Calculated properties

[r²SCAN shifted to the HSE06 gap] ferroelectric LiNbO3 (R3c): static index of refraction (electronic only) = 2.17, high-frequency dielectric constant ε∞ = 4.69, index of refraction n for 589 nm light = 2.23, Δn (long-wavelength limit) = 0.098, optical birefringence at 589 nm = 0.107, Abbe number = 26 [observed: refractive index 2.3 (single crystal, birefringent), electronic permittivity 4.5 (single crystal, at 1060 nm, square of refractive index at 1.06 um), size of the birefringence 0.09 (single crystal, at 589 nm)]
[r²SCAN+rVV10] Pb(111) on TiAl-ended Ti3AlC(001) (antiperovskite structure): interfacial separation = 2.33 angstrom
[r²SCAN] AuIn2 (Fm-3m): formation energy from the elements = -0.3 eV per atom [observed: formation enthalpy -18 kcal/mol, or -0.26 eV/atom (298.15 K)]
[r²SCAN+rVV10 with HSE06 band edges] ordered Mg0.25Hg0.75Se (P-43m, #215), magnesium antisite on the mercury site, in the growth environment that most promotes this defect: formation energy for EF in the middle of the band gap = -0.01 eV
[r²SCAN] Sc2Pd6Ga (R-3m): Sc 3d PDOS at EF (states/eV/Sc atom) = 0.46, Pd 4d PDOS at EF (states/eV/Pd atom) = 0.12, Ga 4s PDOS at EF (states/eV/Ga atom) = 0.060, Ga 4p PDOS at EF (states/eV/Ga atom) = 0.24
[r²SCAN+rVV10] PuP2O6F2 (C2/m): average Pu Bader charge = 2.72 e, average P Bader charge = 3.92 e, average O Bader charge = -1.48 e, average F Bader charge = -0.84 e
[r²SCAN with HSE06 band edges] Cs3ZnH5 (I4/mcm, #140), substitutional lithium impurity at the zinc site (remark: further charges may be stable): transition level (-1/+1) above Ev = 1.39 eV, transition level (-1/+1) below Ec = 2.32 eV
[SOGGA] O (P42/mnm, #136), at a pressure of 2 GPa: strong-absorption onset (α = 10 μm⁻¹) = 6.206 eV, reflectance at 589 nm = 3.620 %, index of refraction n for 589 nm light = 1.470, extinction coefficient k at 589 nm = 0.000, index of refraction n for 193 nm light = 2.161, extinction coefficient k at 193 nm = 0.425 [observed: O2 (solid) at ambient pressure: refractive index 1.25 (4 K)]
[r²SCAN+rVV10 shifted to the HSE06 gap] Rb5SmO4 (Pmmn, #59): static index of refraction (electronic only) = 1.71, high-frequency dielectric constant ε∞ = 2.92, index of refraction n for 589 nm light = 1.75, Δn (long-wavelength limit) = 0.024, optical birefringence at 589 nm = 0.028, Abbe number = 24
[GGA-PBEsol] Hf2Ti3N4 (P-3m1, #164), substitutional oxygen impurity at the nitrogen site (site 2 of 2), 1-in-16 replacement: electronic density of states near the Fermi level (within about 0.4 eV) = 0.480 states/eV per atom
[MACE-MPA-0 (machine-learned potential)] BaSrZnSeO6 (F-43m, #216): Hill shear modulus = 57.74 GPa, isotropic Young's modulus in the Voigt–Reuss–Hill (VRH) scheme = 149.2 GPa, highest Γ-point phonon frequency of the simulation cell = 599.6 cm^-1, ν (Hill average) = 0.292, longitudinal sound velocity vl (polycrystalline) = 5.703 km/s, polycrystalline shear wave velocity = 3.091 km/s
[MACE-MPA-0 (machine-learned potential)] Sr2PtAl (R3m), +1% uniaxial strain along [11-20]: atomic volume = 34 Å^3/atom
[r²SCAN+rVV10] C14H18Br2N2 (P1, #1): average C Bader charge = 0.12 e, average H Bader charge = 0.13 e, average N Bader charge = -1.24 e, average Br Bader charge = -0.74 e
[r²SCAN] ordered TiNiPdIn0.5Al0.5 (P-4m2, #115): electric field gradient Vzz at Ni = 0.70 ×10²¹ V/m², EFG asymmetry (Ni) = 0.51, modulus of the nickel nuclear quadrupole coupling e²Qq/h = 2.75 MHz, position of the highest-frequency peak in the nickel NQR spectrum = 1.43 MHz, electric field gradient Vzz at Pd = 1.65 ×10²¹ V/m², EFG asymmetry (Pd) = 0.11
[r²SCAN+rVV10] C8H10BaN4O8 (P-1, #2): K/G = 2.82, longitudinal speed of sound = 4.69 km/s, shear sound velocity = 2.30 km/s, mean sound speed = 2.59 km/s, θD = 363 K, lower limit of lattice thermal conductivity = 1.2 W/m-K
[r²SCAN+rVV10] C11H15NO (P-1): energy spacing of the two uppermost valence bands = 0.01 eV
[r²SCAN] LiPa9O20 (P-1): magnitude of the Pa spin magnetic moment with spin-orbit coupling = 0.37 Bohr magnetons, total spin magnetization with SOC = 4.55 μB per formula unit
[HSE06+SOC] alpha-LiAlO2 (R-3m, #166), valence-band holes: thermoelectric power at 900 K and a carrier density of 1e+18 cm⁻³ = 858 μV/K, thermoelectric power at 900 K and a carrier density of 1e+19 cm⁻³ = 660 μV/K, thermoelectric power at 900 K and a carrier density of 1e+20 cm⁻³ = 462 μV/K, thermoelectric power at 900 K and a carrier density of 1e+21 cm⁻³ = 269 μV/K
[r²SCAN+U] Co3F10 (P21, #4): net magnetic moment μ = 0.0 μB/atom
[r²SCAN+rVV10] CsRb2AlS3 (C2/m, #12): calculated Eg = 3.3 eV
[r²SCAN+rVV10 with HSE06 band edges] Cd5TeS4 (I-4m2), Cd vacancy, site 4e at 0 0 0.19 (remark: further charges may be stable): no-phonon line energy for electron trapping by the defect in charge state -1 = 0.17 eV, structural relaxation energy after a defect of charge -1 captures an electron = 0.31 eV, average phonon energy for electron capture in charge state -1 = 20 meV, lower-bound Huang-Rhys factor for capture of an electron by the defect with charge -1 = 15.4, classical NMP barrier (e⁻ capture, initial charge state -1) = 0.02 eV
[r²SCAN, of the electrons alone, at long wavelengths] ordered CaZr0.5Ti0.5O3 (P21/c, #14): refractive index anisotropy (Δn) = 0.018, refractive index (RI) = 2.203
[r²SCAN] AgO (P42/mmc, #131): atomic volume = 15 Å^3/atom [observed: AgO (C2/c): volume 13.33 Å³/atom (diffraction)]
[r²SCAN+rVV10] CuPd (110) on top of La2O3 (0001) (A-type sesquioxide type): interfacial separation = 1.96 angstrom